DFT-r2SCAN run on Ca4In3Sn [P4/mmm] finished: occupation n_5p per Sn atom = 3.5, tin 5p band centre (filled states only, Fermi level at zero) = -2.04 eV
DFT-r2SCAN run on orthorhombic Cu3PdY2 [Fmmm] finished: cell volume per atom = 18.7 Å³/atom
r2SCAN+rVV10 run on glassy Si23.2Zn8.7Ti4.3O63.8 (remark: a learned potential made the glass) finished: Cahill minimum lattice thermal conductivity at room temperature = 0.94 W/m·K, high-temperature minimum thermal conductivity (Cahill model) = 1.1 W/m·K, P-wave velocity VP = 5.20 km s⁻¹, transverse speed of sound = 2.95 km s⁻¹
DFT-r2SCAN run on orthorhombic PdTi5 [Cmmm] finished: N(E) within ~0.2 eV of EF = 1.237 states/eV per atom
DFT-r2SCAN run on monoclinic TaRhCa2O6 [P21/c] finished: hole effective mass at 9 degrees from the direction perpendicular to the ab plane = 3.6 mₑ, mh* along b = 4.2 mₑ, hole mass 9° off the a-axis = 4.8 mₑ
PBE0 run on α-Al2O3 [R-3c], Ca on Al's site next to a vacancy of Al (remark: Ca_Al–v_Al(-1) can rearrange into a lower defect; Ca_Al–v_Al can rearrange into a lower defect; v_Al can rearrange into a lower defect) finished: E_bind (energy released on pairing) for (Ca_Al-V_Al) (q = -1) from Ca_Al (q = -1) + V_Al (q = 0) = 1.00 eV
DFT-r2SCAN run on orthorhombic Ru2TaSc [Pmma] finished: shortest Ta–Ru bond length = 2.63 Å, shortest Sc–Ru bond length = 2.76 Å
DFT-r2SCAN run on NaMgF3 [Pnma] finished: E_form = -3.51 eV per atom; vs experimental value: formation enthalpy -1716 kJ/mol, or -3.557 eV/atom (298 K)